{"formula": "YAu2Sn2", "sg": "P21/m", "xc": "r²SCAN", "width of the photon-energy range with hyperbolic dispersion [eV]": 0.00, "average imaginary part of the interband relative permittivity (800–2500 nm)": 44}
{"formula": "YMg11Pt", "sg": "C2/m", "xc": "r²SCAN", "electron population outside the atomic regions per formula unit": 4.14}
{"formula": "τ-boride Ni21B6Sb2", "xc": "r²SCAN", "per-atom electron population of the occupied Sb(5p) states": 3.5, "Sb 5p-band center vs. E_F (occupied states) [eV]": -5.32}
{"formula": "CsKTeO3", "sg": "P-3m1", "xc": "r²SCAN", "V_zz at the O nucleus [×10²¹ V/m²]": 10.4, "η_Q(O)": 0.10, "O NQCC (absolute value) [MHz]": 6.46, "highest pure quadrupole resonance frequency of oxygen [MHz]": 1.93}
{"formula": "Zr4ZnC2Bi", "sg": "P-6m2", "xc": "HSE06", "D(E) averaged from about 0.2 eV below to about 0.2 eV above E_F [states/eV per atom]": 0.378}
{"formula": "cubic PbSe (110) on a cubic BaZrO3 (110) substrate, lattice match 2", "xc": "r2SCAN+rVV10", "interfacial work of separation [J m-2]": 1.09, "minimum interfacial distance [angstrom]": 2.27, "interface dipole barrier [eV]": 0.236}
{"formula": "CuNi6O12", "sg": "C2/m", "xc": "r²SCAN", "theoretical density [g/cm³]": 5.31, "E_compound − E_competing phases [meV atom⁻¹]": 49, "cohesive energy E_c [eV per atom]": 4.36, "electronic density of states at the Fermi level N(E_F) [per eV per atom]": 0.35}
{"formula": "Mg2Mn2Ta2O9", "sg": "P-3c1", "case": "at 300 K", "xc": "r2SCAN+U", "frequency at 50% cumulative lattice thermal conductivity for 100 nm grains [cm^-1]": 70, "frequency at 90% cumulative lattice thermal conductivity for 100 nm grains [cm^-1]": 174}
{"formula": "AgGaSeS", "sg": "Cc", "xc": "r²SCAN", "C46 [GPa]": -2.2}
{"formula": "Ba3SiS5", "sg": "I4/mcm", "case": "free holes", "xc": "HSE06+SOC", "Seebeck coefficient S at T = 300 K and doping concentration 1e+18 cm⁻³ [μV/K]": 464, "Seebeck coefficient S at T = 300 K and doping concentration 1e+19 cm⁻³ [μV/K]": 272, "Seebeck coefficient S at T = 300 K and doping concentration 1e+20 cm⁻³ [μV/K]": 131, "Seebeck coefficient S at T = 300 K and doping concentration 1e+21 cm⁻³ [μV/K]": 49}
{"formula": "Mg3ZnV8O16", "sg": "C2", "xc": "r2SCAN+U", "largest spin magnetic moment in an atom-centered sphere [Bohr magnetons]": 1.50, "E(best non-AM order) − E(best AM order) [meV per magnetic atom]": -2.6}
{"formula": "FeSi", "sg": "Pm-3m", "case": "+0.5% biaxial strain in the (111) plane", "xc": "vdW-DF3-opt2", "E(ε) − E(0) [meV atom⁻¹]": 0.589, "direction-averaged in-plane stress σ_ip (positive for tension) [GPa]": 1.859}
{"formula": "orthorhombic BaGe2", "case": "N atom occupying a Ge lattice site (NGe), site 4c at 0.2 0.25 0.46, in the growth that favours it most", "xc": "r2SCAN with HSE06 band edges", "E_f(q = +1, E_F = E_VBM) [eV]": 1.20, "E_f(q = -1, E_F = E_VBM) [eV]": 2.73}
{"formula": "RbKLi2Se2", "sg": "P4mm", "case": "+3% biaxial strain in the (110) plane", "xc": "LDA", "lowest zone-center optical phonon frequency (negative if imaginary) [cm^-1]": 71.73, "average ε_∞": 4.227, "zero-frequency electronic refractive index (directional average)": 2.056}
{"formula": "BaRu2O6", "sg": "P-31m", "xc": "r²SCAN", "theoretical density [g/cm³]": 5.38, "E_compound − E_competing phases [meV atom⁻¹]": -36, "cohesive energy E_c [eV per atom]": 5.17}
{"formula": "ZnInAlO4", "sg": "Cmcm", "case": "O vacancy, site 8g at 0.24 0.51 0.25", "xc": "r2SCAN with HSE06 band edges", "remark": "further charges may be stable", "(+2/0) CTL above the VBM [eV]": 2.29, "(+2/0) CTL below the CBM [eV]": 1.04}
{"formula": "CmHBr2", "sg": "P63/mmc", "case": "at 300 K", "xc": "r2SCAN+rVV10", "median phonon group velocity (heat-carrying modes, minimum-κ direction) [km/s]": 1.0, "median heat-carrier lifetime in the least thermally conductive direction [ps]": 57}
{"formula": "LaRuGeSi2", "sg": "I4mm", "xc": "r²SCAN", "V_zz at the Si nucleus [×10²¹ V/m²]": 7.24, "η_Q(Si)": 0.35}
{"formula": "alpha-PbO", "sg": "P4/nmm", "case": "at 300 K", "xc": "r2SCAN+rVV10", "percentage ratio of third-order to harmonic forces under classical thermal sampling": 18, "% of heat-carrying phonon scattering from 4ph processes": 11, "percentage contribution of tunneling to thermal conductivity": 2}
{"formula": "SrAg4Ge2", "sg": "P2/m", "case": "neutral O at an interstitial site (O_i), 28-atom cell, from the pure elements", "xc": "HSE06", "remark": "doubtful: it includes the strain energy of another functional's geometry", "formation energy E_f [eV]": -1.34}
{"formula": "GeTiO4", "sg": "Pmmm", "xc": "PBEsol", "lowest zone-center optical phonon frequency (negative if imaginary) [cm^-1]": -35.24}
{"formula": "cubic HfO2", "xc": "r²SCAN", "energy above the ground-state hull [meV atom⁻¹]": 81, "cohesive energy E_c [eV per atom]": 7.74, "theoretical density [g/cm³]": 10.8, "formation energy per atom including spin-orbit coupling [eV per atom]": -3.714, "experimental value": "density 10.43 g/cm³ (cubic); HfO2 (P21/c): formation enthalpy -1145 kJ/mol, or -3.955 eV/atom (298 K, Barin thermochemical tables); HfO2 (phase not stated): cohesive energy 7.815 eV per atom (heats of formation)"}
{"formula": "BiCuMgS3(100)", "sg": "P21/m", "case": "top layer S, then Mg", "xc": "r²SCAN", "outward relaxation of surface S atoms relative to the slab center [angstrom]": 0.11}
{"formula": "La2TiZnSb2O2", "sg": "P-4m2", "xc": "HSE06", "calculated band-gap energy [eV]": 0.00}
{"formula": "BaPt3In4", "sg": "R-3m", "xc": "r²SCAN", "partial DOS of Ba 5d states at E_F per eV and Ba atom": 0.42, "partial DOS of Pt 5d states at E_F per eV and Pt atom": 0.24, "partial DOS of In 5s states at E_F per eV and In atom": 0.082, "partial DOS of In 5p states at E_F per eV and In atom": 0.41}
{"formula": "Rb3Sc(BO3)2", "sg": "P-3m1", "xc": "r²SCAN", "B NQCC (absolute value) [MHz]": 2.60, "highest pure quadrupole resonance frequency of boron [MHz]": 1.30, "V_zz at the O nucleus [×10²¹ V/m²]": -7.40, "η_Q(O)": 0.66, "O NQCC (absolute value) [MHz]": 4.58, "highest pure quadrupole resonance frequency of oxygen [MHz]": 1.28}
{"formula": "A15 V3Sn", "sg": "Pm-3n", "xc": "PBEsol+SOC", "calculated band-gap energy [eV]": 0.00, "experimental value": "band gap 0 eV (A15, a metal, no gap)"}
{"formula": "Cs3BiSe3", "sg": "P213", "case": "at 300 K", "xc": "r2SCAN+rVV10", "percentage ratio of third-order to harmonic forces under classical thermal sampling": 28, "% of heat-carrying phonon scattering from 4ph processes": 14, "percentage contribution of tunneling to thermal conductivity": 41}
{"formula": "Sc6Sb3TeSe2", "sg": "C2/m", "xc": "r²SCAN", "per-atom electron population of the occupied Te(5s) states": 1.7, "Te 5s-band center vs. E_F (occupied states) [eV]": -12.87, "per-atom electron population of the occupied Te(5p) states": 4.7, "Te 5p-band center vs. E_F (occupied states) [eV]": -4.44, "per-atom electron population of the occupied Se(4p) states": 4.8, "Se 4p-band center vs. E_F (occupied states) [eV]": -5.02}
{"formula": "Y3Fe4B4C3", "sg": "I4/mmm", "xc": "r²SCAN", "Drude plasma frequency [eV]": 2.03, "Fermi-surface rms average of v_F [×10⁵ m/s]": 2.73, "ρλ [×10⁻¹⁶ Ω m²]": 37.3, "minimum plasma frequency [eV]": 0.71, "maximum plasma frequency [eV]": 2.44, "ρ_0λ along the best axis [×10⁻¹⁶ Ω m²]": 26.4}
{"formula": "Ti3TaC4", "sg": "Pm-3m", "xc": "r²SCAN", "electron-phonon resistivity at 300 K [μΩ-cm]": 14.0}
{"formula": "TiMoB2", "sg": "Pmc21", "xc": "r²SCAN", "Drude plasma frequency [eV]": 2.82, "Fermi-surface rms average of v_F [×10⁵ m/s]": 4.45, "ρλ [×10⁻¹⁶ Ω m²]": 29.5, "minimum plasma frequency [eV]": 2.49, "maximum plasma frequency [eV]": 3.13, "ρ_0λ along the best axis [×10⁻¹⁶ Ω m²]": 23.5}